{"compound": "Na3BiNp2Se6", "space_group": "C2/m, no. 12", "method": "r2SCAN+rVV10 shifted to the HSE06 gap", "refractive index (589 nm, nearly ⊥ ab plane)": 2.55, "index of refraction along b at a wavelength of 589 nm": 2.80, "refractive index at 589 nm in a direction 4° from the a axis": 3.01}
{"compound": "(10-11)-oriented ZnCoF6 surface", "space_group": "R-3, no. 148", "system": "terminated by a half layer of Zn, with F beneath", "method": "r2SCAN+U", "position of filled surface states above the valence band edge [eV]": 0.74, "tensile surface stress τ averaged over in-plane directions [N/m]": -1.2}
{"compound": "barium aluminum niobate", "space_group": "Fm-3m, no. 225", "system": "Tm on the Ba site", "method": "hybrid DFT (HSE06)", "remark": "further charges may be stable; 4f levels left out", "trap level Et − Ev (0/1+) [eV]": 3.89, "trap depth Ec − Et (0/1+) [eV]": 0.59}
{"compound": "AuAsTe", "space_group": "Cm, no. 8", "method": "r2SCAN+rVV10", "N(EF) including spin-orbit coupling [per eV per atom]": 0.32}
{"compound": "Sc5Ni2Ag", "space_group": "I4/mcm, no. 140", "method": "DFT (r2SCAN)", "(ρλ)_max (worst transport axis) [×10⁻¹⁶ Ω m²]": 28.6, "transport spin polarization [%]": -2}
{"compound": "Ti3GaN", "space_group": "P4/mbm, no. 127", "method": "DFT (r2SCAN)", "ε2^inter(0.5 eV)": 47, "ε2^inter(0.75 eV)": 37, "ε2^inter(1 eV)": 29, "ε2^inter(1.25 eV)": 24, "ε2^inter(1.5 eV)": 21, "ε2^inter(2 eV)": 24}
{"compound": "CdThV2O8", "space_group": "I-4m2, no. 119", "method": "r2SCAN shifted to the HSE06 gap", "absorption threshold for vertical transitions at α = 1 μm⁻¹ [eV]": 4.77, "calculated offset of the absorption onset above the band gap [eV]": 0.16, "absorption threshold for vertical transitions at α = 10 μm⁻¹ [eV]": 5.05, "direct optical absorption coefficient α at λ = 589 nm [per μm]": 0.00, "ideal solar cell efficiency for a 0.5 μm thick absorber with direct absorption only [%]": 0.0}
{"compound": "hexagonal close-packed elemental magnesium", "method": "r2SCAN+rVV10", "volume [Å³ per atom]": 22, "measured": "volume = 23.79 Å³/atom (diffraction)"}
{"compound": "orthorhombic Ca2SnO4 (101)/monoclinic ZrSe3 (001) stack", "method": "r2SCAN+rVV10", "work of separation [J/m^2]": 0.36, "shortest interatomic distance across the interface [Å]": 2.95, "interface dipole Δ [eV]": 0.03}
{"compound": "Cd0.938V0.062S", "space_group": "P6_3mc, no. 186", "system": "chemically disordered alloy", "method": "r2SCAN+rVV10", "volume [Å³ per atom]": 25}
{"compound": "indium(II) sulfide", "space_group": "R-3m, no. 166", "method": "hybrid DFT (HSE06)", "calculated energy gap [eV]": 0.7, "measured": "InS (Pnnm): band gap = 1.9 eV (single crystal, 300 K, optical measurements)"}
{"compound": "MoNi15Al4", "space_group": "P4/mmm, no. 123", "method": "DFT (r2SCAN)", "net spin moment [μB per atom]": 0.1}
{"compound": "C16H20Cl2FeMnN6O2", "space_group": "P-1", "system": "(10-1) surface, ending in 3 H over H, from the bulk band edges", "method": "hybrid DFT (HSE06)", "surface electron affinity χ [eV]": 0.8}
{"compound": "Na3TlO2", "space_group": "Pnma, no. 62", "system": "CB electrons", "method": "HSE06 + SOC", "S (300 K, doping 1e+18 cm⁻³) [μV K⁻¹]": -522, "S (300 K, doping 1e+19 cm⁻³) [μV K⁻¹]": -325, "S (300 K, doping 1e+20 cm⁻³) [μV K⁻¹]": -144, "S (300 K, doping 1e+21 cm⁻³) [μV K⁻¹]": -27}
{"compound": "MgPd3Sn3", "space_group": "R-3, no. 148", "method": "DFT (r2SCAN)", "absolute value of eQV_zz/h at the palladium nucleus [MHz]": 27.1, "highest zero-field quadrupole resonance frequency of the Pd nuclei [MHz]": 8.10, "EFG tensor eigenvalue Vzz for Sn [×10²¹ V/m²]": -14.4, "EFG asymmetry (Sn)": 0.55}
{"compound": "dolomite-type MgSn(BO3)2", "method": "DFT (r2SCAN)", "calculated lowest direct bandgap [eV]": 4.78}
{"compound": "BaP10", "space_group": "Cmc2_1, no. 36", "system": "300 K", "method": "DFT (r2SCAN)", "50% thermal conductivity accumulation frequency [cm^-1]": 85, "90% thermal conductivity accumulation frequency [cm^-1]": 207}
{"compound": "ZrPbPtS6", "space_group": "P3m1", "method": "r2SCAN+rVV10", "minimum optical phonon frequency ω_min at the Γ point (imaginary modes negative) [cm^-1]": 21.51}
{"compound": "Au2NbVS4", "space_group": "P-6m2", "method": "DFT (r2SCAN)", "Au 5d contribution to N(EF) in states per eV per Au atom": 0.005, "Nb 4d contribution to N(EF) in states per eV per Nb atom": 0.14, "V 3d contribution to N(EF) in states per eV per V atom": 0.033, "S 3p contribution to N(EF) in states per eV per S atom": 0.010}
{"compound": "Ca3CoRhO6", "space_group": "C2/c", "method": "r2SCAN+U", "density ρ [g/cm³]": 4.81}
{"compound": "Zr2Ru6C", "space_group": "Fm-3m", "method": "PET-MAD-S 1.6 (machine-learned potential)", "remark": "without LO-TO splitting", "ω_max(Γ) [cm^-1]": 607}
{"compound": "Mn2PtGe", "space_group": "P4/mmm, no. 123", "system": "uniaxially strained by -3.6% along [100]", "method": "DFT (r2SCAN)", "net spin moment [μB per atom]": 2.0}
{"compound": "Y2SnN", "space_group": "R-3m", "method": "DFT (r2SCAN)", "bare conduction-electron plasma energy Ep [eV]": 3.86, "smallest eigenvalue of the unscreened plasma frequency tensor [eV]": 2.06, "energy of the lowest plasmon mode [eV]": 13.34, "−Re(ε)/Im(ε) at a wavelength of 633 nm": 0.19, "solar absorptance at zero transmittance [%]": 46}
{"compound": "C15H12ClN3O4", "space_group": "Cc, no. 9", "method": "r2SCAN+rVV10", "NN C–Cl separation [Å]": 1.73}